Calculated properties

[r2SCAN with HSE06 band edges] LaRh2 on CdTe (110) (remark: this method failed its lab check): Schottky barrier height for electrons = 0.08 eV, Schottky barrier height for holes = 1.17 eV
[EAM (force field)] L10 AuCu (P4/mmm): wavenumber of the lowest-lying optical phonon at the Brillouin zone centre (negative if imaginary) = 148.2 cm⁻¹
[r2SCAN] PtRu2O6 (P-3m1): mean force-constant self-term for Pt = 598 N/m, mean force-constant self-term for Ru = 547 N/m, mean force-constant self-term for O = 255 N/m
[r2SCAN+rVV10] C2H8N10 (P21/c): average Bader volume per C atom = 4.3 Å^3, average Bader volume per H atom = 2.8 Å^3, average Bader volume per N atom = 14.3 Å^3
[r2SCAN+rVV10] Cs3OAt (P63/mmc): energy above the hull (EAH) = 0.0 meV per atom, ρ_calc = 5.15 g/cm³, formation energy with SOC = -1.393 eV atom⁻¹
[rigid-ion Morse (force field)] rock-salt CaO (Fm-3m): VRH shear modulus G = 65.91 GPa, Hill-averaged Young's modulus = 167.2 GPa, C11 = 269.2 GPa, C12 = 45.60 GPa, C44 = 45.59 GPa, Hill-averaged Poisson ratio = 0.268 [measured: shear modulus 81.2 GPa (lime, 298 K, isotropic average), Young's modulus 181 GPa (polycrystal, 273 K), C11 223 GPa (NaCl type, single crystal, 298 K), C12 60 GPa (lime, single crystal, 298 K), C44 80 GPa (Brillouin scattering), Poisson's ratio 0.21 (lime)]
[r2SCAN+rVV10] TiTe2 (R-3m): reflection dip wavelength λ_dip = 630 nm, dip reflectivity R_dip = 26 %
[r2SCAN] La3MoN5 (I4/mcm): electron DOS mass m_de = 2.0 mₑ, N_c at 300 K = 7.1e+19 cm^-3, energy offset of the second conduction band from the first = 0.42 eV, hole mass = 0.95 mₑ, valence band DOS mass = 3.5 mₑ, 300 K effective density of valence-band states N_V = 1.7e+20 cm^-3
[r2SCAN] AlCu2Pt5 (Pbam): magnitude of e²qQ/h at the Al site = 5.75 MHz, highest Al NQR frequency = 1.59 MHz
[r2SCAN+DMFT at 600 K with a fixed double counting, paramagnetic] Fe7Nb2Ta4H3 (R32), double counting: fixed, bands: r2scan, kelvin: 600: band gap of the paramagnetic state from DMFT = 0.0 eV, maximum persistent local magnetic moment along one axis in the paramagnetic state (DMFT) = 0.94 Bohr magnetons
[PET-MAD-S 1.6 (machine-learned potential)] RbBr2 (C2/m): wavenumber of the lowest-lying optical phonon at the Brillouin zone centre (negative if imaginary) = 27.18 cm⁻¹
[SevenNet-0 (machine-learned potential)] Pt2NiCu9 (P-3m1): wavenumber of the lowest-lying optical phonon at the Brillouin zone centre (negative if imaginary) = 66.71 cm⁻¹
[PBEsol] AlWTi (I4mm): wavenumber of the lowest-lying optical phonon at the Brillouin zone centre (negative if imaginary) = 200.4 cm⁻¹
[r2SCAN+U] VTaAm2O6 (P2_1/c): calculated energy gap E_g in the insulating spin channel = 1.68 eV
[optB88-vdW] Ag2Lu (I4/mmm): formation energy from the elements = -0.35 eV atom⁻¹
[r2SCAN] Zn2SeS(11-20) slab (R3m), outermost layer Zn2SeS, subsurface Zn2SeS: average surface stress (f_xx + f_yy)/2 (positive in tension) = 0.3 N/m
[r2SCAN+rVV10 shifted to the HSE06 gap] Bi2Sr6PN (P2_1/c): static index of refraction (electronic only) = 2.98, electronic dielectric constant = 8.90, index of refraction n for 589 nm light = 3.67, long-wavelength birefringence = 0.030, birefringence at a wavelength of 589 nm = 0.093, lowest photon energy with direct absorption coefficient α_dir ≥ 1 μm⁻¹ = 1.15 eV
[r2SCAN+rVV10 with HSE06 band edges] Ga2Te3 (Cc), antisite Te on the Ga sublattice (Te_Ga), crystallographic site 4a located at 0.03, 0.25, 0.5: (+1/0) defect level above the top of the valence band = 0.29 eV, (+1/0) defect level below the bottom of the conduction band = 1.06 eV, (0/−1) defect level above the top of the valence band = 0.42 eV, (0/−1) defect level below the bottom of the conduction band = 0.93 eV, (−1/−2) defect level above the top of the valence band = 1.23 eV, (−1/−2) defect level below the bottom of the conduction band = 0.12 eV
[r2SCAN+rVV10] BaLaNiTe3 (Cmcm): energy above the hull (EAH) = 105 meV per atom, cohesive energy per atom = 4.57 eV atom⁻¹, ρ_calc = 6.07 g/cm³, formation energy with SOC = -1.418 eV atom⁻¹
[r2SCAN] Er3Fe4Ge4 (Immm): electric field gradient V_zz at Fe = -4.23 ×10²¹ V/m², Fe-site field-gradient asymmetry parameter = 0.66
[r2SCAN+U] Ti2O3 (C2/c): ρ_calc = 4.40 g/cm³ [measured: Ti2O3 (R-3c): density 4.486 g/cm³ (298 K)]
[r2SCAN] AlB2-type TiB2: ρ_calc = 4.52 g/cm³, decomposition energy ΔE_d (compound minus competing phases) = -258 meV per atom, cohesive energy per atom = 6.80 eV atom⁻¹, electronic density of states at the Fermi level N(E_F) = 0.12 per eV per atom [measured: density 4.52 g/cm³ (AlB2 type, X-ray density), cohesive energy 1860 kJ/mol]
[r2SCAN] Pb3La4 (I-43d): density of states at the Fermi level = 0.050 per eV per atom
[r2SCAN] AlFeMnV (F-43m) (remark: metallic, and in good metals electrons carry most of the heat): ratio of bulk modulus to shear modulus = 2.08, P-wave velocity V_P = 5.67 km s⁻¹, v_t = 3.07 km s⁻¹, average elastic wave velocity v_m = 3.42 km s⁻¹, Debye temp. = 430 K, minimum lattice thermal conductivity = 1.2 W/(m·K)
[HSE06+BSE] Nb2Cd2O7 (C2/m): lowest direct exciton binding energy = 0.917 eV, E_X (lowest bright state) = 3.984 eV, refractive index at λ = 589 nm from the Bethe–Salpeter equation = 2.079
[r2SCAN] VTa3Se6 (P6_322): net magnetization = 0.00 μ_B/atom
[r2SCAN shifted to the HSE06 gap] FeSrNaH6 (F-43m): lowest photon energy with direct absorption coefficient α_dir ≥ 10 μm⁻¹ = 5.64 eV, linear absorption coefficient (direct transitions, 589 nm) = 0.00 per μm, η_max of an ideal 0.5 μm thick solar cell (direct transitions only) = 0.6 %
[r2SCAN with spin–orbit coupling] InGeSe (R-3m), electrons (remark: The undoped crystal's own electrons and holes change the coefficient by 10 μV/K or more up to 10¹⁸ per cm³ at 900 K, and the second set's often at heavier doping and lower temperature too. Those values hang on the gap, and on giving electrons and holes the same relaxation time. r2SCAN usually makes a gap too narrow. HSE06 gives these bands a gap of 0.71 eV): S (300 K, doping 1e+18 cm⁻³) = -157 μV K⁻¹, S (300 K, doping 1e+19 cm⁻³) = -51 μV K⁻¹
[r2SCAN] AlNaSe2 (I4/mcm): ratio of bulk modulus to shear modulus = 2.67, P-wave velocity V_P = 3.58 km s⁻¹, v_t = 1.79 km s⁻¹, average elastic wave velocity v_m = 2.01 km s⁻¹, Debye temp. = 210 K, minimum lattice thermal conductivity = 0.49 W/(m·K)
[r2SCAN+U] α-MnF4: phonon free energy at 50 K = 64 meV per atom, phonon free energy at 100 K = 62 meV per atom, phonon free energy at 200 K = 53 meV per atom, phonon free energy at 298 K = 35 meV per atom, phonon free energy at 600 K = -55 meV per atom, phonon free energy at 1000 K = -231 meV per atom
[PBEsol] Co5Al4Ge (P4/mmm): rigidity modulus = 97 GPa, Young's modulus = 250 GPa
[MS1] SnAuSb (P2_13) (remark: doubtful: it includes the strain energy of another functional's geometry): formation energy from the elements = -0.22 eV atom⁻¹